We ran HSE06 hybrid DFT on an Al atom occupying a Hf lattice site complexed with a F atom occupying an O lattice site in ferroelectric orthorhombic HfO2 (remark: the host may rearrange around Al_Hf–F_O(+2)) and found that its (+/2+) thermodynamic transition level above the valence band edge is 0.35 eV and its (+/2+) thermodynamic transition level below the conduction band edge is 5.73 eV. We ran r2SCAN meta-GGA on NbO-type WN and found that its first-neighbor distance r(W–N) is 2.05 Å. When Pb2TeO5 [C2/c] is calculated with DD-RSH-CAM with spin-orbit coupling, the calculated bandgap energy is 3.87 eV. We ran r2SCAN meta-GGA on GaPtTi [P6_3/mmc] and found that its Ga quadrupolar coupling constant C_Q (absolute value) is 41.6 MHz and its Ga NQR frequency ν_NQR (highest line) is 20.8 MHz. When NH4InBr4 [I41/a] is calculated with r2SCAN+rVV10, the m_h (∥ ab) is 3.5 m_e and the effective mass of holes in the c direction is 45 m_e. When ordered In0.75Ga0.25P [P-43m] is calculated with r2SCAN+rVV10, the maximum directional lattice thermal conductivity at 300 K from the Boltzmann transport equation with r2SCAN is 47.47 W m-1 K-1. When beta-NaFeO2-type ZnGeN2 is calculated with AM05, the calculated minimum direct band gap is 1.94 eV. As measured, it has a band gap of 3.4 eV (beta-NaFeO2-type orthorhombic, powder, UV-vis diffuse reflectance). When Bi2IrSc6 [P-62m] is calculated with r2SCAN meta-GGA, the width of the magnon spectrum is 194 meV. We ran DFT (PBEsol) on Zr2MgH6 [R-3m] and found that its formation energy from the elements is -0.55 eV per atom. We ran r2SCAN meta-GGA on Pd2Co3 [P4/mmm] and found that its D_calc is 10.21 g cm⁻³, its average distance from each atom to its closest neighbor is 2.577 Å, its lattice parameter along the a axis is 2.629 Å, its c lattice constant is 18.33 Å and its Pd-site bond length averaged over the 12 nearest neighbours is 2.644 Å. We ran r2SCAN meta-GGA on Au5Zn2In [Cmmm] and found that its average Bader charge of Au is -0.43 e, its average Bader charge of Zn is 0.66 e and its average Bader charge of In is 0.83 e. We ran r2SCAN with HSE06 band edges on a Mn atom occupying a W lattice site in WAcTmO6 [P312] (remark: 4f levels left out) and found that its (2−/−) thermodynamic transition level above the valence band edge is 1.47 eV, its (2−/−) thermodynamic transition level below the conduction band edge is 3.21 eV and its (3−/2−) thermodynamic transition level above the valence band edge is 4.25 eV. When InIrS [Pmn2_1] is calculated with DD-PBE0, the calculated bandgap energy is 0.63 eV. We ran r2SCAN meta-GGA on ordered Hf0.5Zr1.5Cu [P4/mmm] and found that its average Bader charge of Hf is -0.03 e, its average Bader charge of Zr is 0.89 e and its average Bader charge of Cu is -1.24 e. When Y2O3 [Pbca] is calculated with r2SCAN meta-GGA, the electron DOS effective mass is 2.9 m_e, the 300 K effective density of conduction-band states N_C is 1.2e+20 per cm³, the energy separation between the two lowest conduction bands is 0.00 eV, the effective hole mass is 4.0 m_e, the DOS effective mass m*_DOS (holes) is 8.0 m_e and the VB effective density of states at 300 K is 5.7e+20 per cm³. When LaAuO3 [Pbcm] is calculated with r2SCAN meta-GGA, the lattice vibrational free energy at 50 K is 57 meV per atom, the lattice vibrational free energy at 100 K is 54 meV per atom, the lattice vibrational free energy at 200 K is 42 meV per atom, the lattice vibrational free energy at 298 K is 21 meV per atom, the lattice vibrational free energy at 600 K is -80 meV per atom and the lattice vibrational free energy at 1000 K is -270 meV per atom. When a Si atom occupying an Al lattice site in AlLiK2P2 [Ibam] (Δμ at the growth limit of lowest defect ΔH_f) is calculated with r2SCAN with HSE06 band edges, the defect formation energy ΔH_D,q (q = +1, E_F = E_V) is -1.00 eV, the defect formation energy ΔH_D,q (q = 0, E_F = E_V) is 1.22 eV and the defect formation energy ΔH_D,q (q = -1, E_F = E_V) is 3.67 eV. When the V_Ga defect in a-InGaZnO4 (mean over sites, Fermi level at the valence band's top, against α-Ga) is calculated with r2SCAN meta-GGA (remark: the same calculation in HSE06 failed its lab check; a learned potential made the glass), the defect formation enthalpy in charge state -1 is 7.74 eV, the defect formation enthalpy in charge state -2 is 8.61 eV and the defect formation enthalpy in charge state -3 is 9.38 eV. When the (010) surface plane of Ni2LaAsN [Cmcm] (terminated by 2 Ni, with As beneath and, on the other side, La-terminated, with 2 N beneath) is calculated with r2SCAN meta-GGA, the average surface energy of the two slab faces is 1.05 J/m² and the half the trace of the mean surface stress tensor (tensile positive) is 0.8 N/m. We ran r2SCAN meta-GGA on Er3CeS6 [P2_1/m] (remark: One compound that might be among its lowest competing phases, CeErS3 (from the Materials Project, space group Pnma, with 60 atoms in its primitive cell), went uncalculated, so the energy above the hull may be too low) and found that its energy above the convex hull is 0.0 meV per atom. When C24Cl16N2 [P21/c] is calculated with DFT-LDA, the calculated bandgap energy is 1.37 eV. We ran r2SCAN+rVV10 on Bi4GeS7 [P-3m1] and found that its electron effective mass m* is 0.27 m_e. When the (10-10) surface plane of Pt5Fe [P-62m] (4.1 Å slab) is calculated with DFT (PBEsol) (remark: doubtful), the spin polarization around the Fermi energy is -23.07 %. When Pr2CBr [P6_3/mmc] is calculated with r2SCAN meta-GGA, the imaginary part of the interband dielectric function at 0.5 eV is 0.00, the imaginary part of the interband dielectric function at 0.75 eV is 0.17, the imaginary part of the interband dielectric function at 1 eV is 1.8, the imaginary part of the interband dielectric function at 1.25 eV is 3.8, the imaginary part of the interband dielectric function at 1.5 eV is 3.8 and the imaginary part of the interband dielectric function at 2 eV is 5.2.